- Sc2GeO5 (space group C2/c, #15), (10-1) surface plane: DFT (r2SCAN) surface formation energy 0.93 J m⁻²
- CuGeAs2 (space group I-42d, #122): hybrid DFT (HSE06) calculated energy band gap 0.00 eV
- Ba2Cu3F12 (space group P-1): DFT (r2SCAN) shear modulus μ 29.0 GPa, tensile modulus 75.4 GPa, Poisson's ratio ν 0.30, mass density 5.16 g/cm3, bulk modulus B 61.7 GPa, A^U 0.56
- FeNi5 (space group Pmmm, #47), under +2.25% shear between [001] and [010]: MACE-MPA-0 (machine-learned potential) energy relative to the unstrained structure 2.347 meV atom⁻¹, σ_shear 3.015 GPa
- La5Se4S (space group I4/mmm, #139), (100) surface plane, t_film = 8.5 Å: hybrid DFT (HSE06) electron work function 2.30 eV
- KCa2MnCl8 (space group P2/m): r²SCAN+U+rVV10 enthalpy of formation -2.10 eV per atom
- LaIrIn4 (space group Pmma): DFT (r2SCAN) PDOS(EF) of lanthanum 5d orbitals per eV per atom of La 0.52, PDOS(EF) of lanthanum 4f orbitals per eV per atom of La 0.10, PDOS(EF) of iridium 5d orbitals per eV per atom of Ir 0.21, PDOS(EF) of indium 5s orbitals per eV per atom of In 0.053, PDOS(EF) of indium 5p orbitals per eV per atom of In 0.11
- Mo2O2Br7Cl (space group P1): rVV10 enthalpy of formation -1.15 eV per atom
- PbMgLa2O5 (space group Immm, #71): DD-r²SCANH calculated energy band gap 3.14 eV
- Sc4Ru3Al (space group P4/mmm, #123): DFT (r2SCAN) ε2^inter(0.5 eV) 55, ε2^inter(0.75 eV) 26, ε2^inter(1 eV) 19, ε2^inter(1.25 eV) 18, ε2^inter(1.5 eV) 18, ε2^inter(2 eV) 17
- Ag2Ga2SeS3 (space group C2, #5): DFT (r2SCAN) mean energy of the filled selenium 4p states measured from the valence band edge -2.68 eV, S 3p orbital occupancy per atom 4.7, mean energy of the filled sulfur 3p states measured from the valence band edge -3.19 eV
- Ca4ZrTi3Ge4O20 (space group P-1, #2): DFT (r2SCAN) average Bader charge of Ca 1.64 e, average Bader charge of Zr 2.72 e, average Bader charge of Ti 2.39 e, average Bader charge of Ge 2.46 e, average Bader charge of O -1.31 e
- a-HfTiLaOx (Hf:Ti:La = 63:20:17): r²SCAN+rVV10 (remark: a learned potential made the glass) harmonic specific heat at 500 K 0.370 kJ/(kg K), harmonic specific heat at 600 K 0.382 kJ/(kg K)
- SrMgTe2 (space group Pnma, #62): r²SCAN+rVV10 distance to the convex hull 101 meV atom⁻¹, cohesive energy per atom 3.63 eV per atom, mass density 4.29 g/cm3, spin-orbit-corrected formation energy per atom -1.425 eV per atom
- Cu4Pt (space group C2/m): EAM (force field) (remark: without LO-TO splitting) ω_max(Γ) 264 cm-1
- Sr3InP3 (space group Pnma, #62): r²SCAN+rVV10 cell volume per atom 27.4 Å^3/atom [measured: volume = 27.47 Å³/atom (diffraction)]
- Ba3Au2Al2 (space group Immm, #71): DFT (r2SCAN) hyperbolic bandwidth 0.00 eV, mean imaginary part of the interband dielectric function from 800 to 2500 nm 30
- half-Heusler MgPdSb: PBEsol + SOC plasma frequency ωp 6.0 eV, ⟨v_F²⟩^(1/2) 0.82 ×10⁶ m/s, logarithmic moment ωln of the Eliashberg function 13 meV, coupling-weighted RMS phonon energy 16 meV, EPC constant λ × second moment of the phonon energy ⟨ω²⟩ 91 meV², energy below which phonons contribute 50% of the EPC constant λ 14 meV
- C18H14O4 (space group P-1, #2): r²SCAN+rVV10 cell volume per atom 9.0 Å^3/atom
- Na2SO3 (space group P-3, #147), Na_S (q = 0), 36-site supercell: hybrid DFT (HSE06) calculated largest spacing between adjacent energy levels near the Fermi level 2.921 eV, calculated energy gap between occupied and unoccupied states 2.754 eV, total magnetization of the cell 3 μ_B, maximum local spin moment 0.964 μ_B
- CaIr2Zn9 (space group I41/amd, #141): DFT (r2SCAN) minimum Zn–Zn interatomic distance 2.55 angstrom, distance between the nearest iridium and zinc atoms 2.57 angstrom, distance between the nearest calcium and zinc atoms 3.30 angstrom
- Zn3P2(001) (P42/nmc) deposited on PdS2(001) (Pbca): r²SCAN+rVV10 work of interfacial separation 0.55 J m⁻², closest atomic contact across the interface 2.37 angstrom, interfacial dipole 0.29 eV
- Zn (space group Fm-3m), (111) surface: DFT (r2SCAN) electron work function 4.32 eV [measured: Zn (P63/mmc): work function = 4.3 eV (value at 0 K)]
- FrFe2Se3 (space group Cmcm, #63): r²SCAN+rVV10 ⟨V_Bader⟩(Fr) 41.0 Å3, ⟨V_Bader⟩(Fe) 12.8 Å3, ⟨V_Bader⟩(Se) 34.4 Å3
- Y2SnI2 (space group R-3m, #166): r²SCAN+rVV10 calculated direct band gap 0.68 eV, calculated E_gap with SO coupling 0.00 eV
- YFe2In (space group Pmma, #51): DFT (r2SCAN) elastic constant C44 49.4 GPa, elastic constant C55 24.1 GPa, elastic constant C66 77.8 GPa
- SmRh2Ge2 (space group I4/mmm, #139): PBEsol+U magnetization M 1.21 μB per atom
- La5Pb3I (space group P63/mcm, #193): DFT (r2SCAN) Fermi-level density of states g(EF) in the presence of SOC 0.46 per eV per atom
- C14H10N2 (space group P21/c, #14), at p = 1 GPa: r²SCAN+D3(BJ) calculated energy band gap 2.67 eV
- magnesite (MgCO3) (space group R-3c, #167): hybrid DFT (HSE06) calculated direct band gap 7.69 eV
- Tb3CuGeSe7 (space group P63): DFT (r2SCAN) Se 4p orbital occupancy per atom 4.6, mean energy of the filled selenium 4p states measured from the valence band edge -2.61 eV
- Cs3Sb2Br3Cl6 (space group P-3m1, #164): r²SCAN+rVV10 shifted to the HSE06 gap optical absorption edge at 1 μm⁻¹ (direct transitions only) 2.86 eV, calculated optical absorption onset relative to Eg 0.20 eV, optical absorption edge at 10 μm⁻¹ (direct transitions only) 3.00 eV, absorption coefficient at 589 nm from direct transitions 0.00 per μm, maximum theoretical PV efficiency for a 0.5-micrometer-thick absorber (direct absorption only) 5.8 %